Q: What does LDA give for Ca2MgC3N6 in C2/m?
A: The formation enthalpy is -1.0 eV/atom.

In experiments on HfW2 (Fd-3m), the volume is 18.08 Å³/atom (diffraction).
Q: What does PBE give for C15 HfW2?
A: The V/N is 18 Å³ per atom.